Within r2SCAN+DMFT at 600 K with no U on the anions and a fixed double counting, LaFe4Sb12 (space group Im-3) is found to have a visible light transmittance of a 10 nm metal film (DMFT) of 11 %, an E<sub>g</sub> from paramagnetic DMFT optics of 0.0 eV, a DMFT optical conductivity integrated up to 0.5 eV, normalized to the band-structure value of 79 %, an absorption coefficient at a wavelength of 5000 nm from dynamical mean-field theory of 9.1 per μm, a reflectance at a wavelength of 5000 nm from dynamical mean-field theory of 61 % and a solar-weighted absorptance of a smooth, flat surface from dynamical mean-field theory of 42.7 %. Measurements on it find a band gap of 0 eV (a metal, no gap).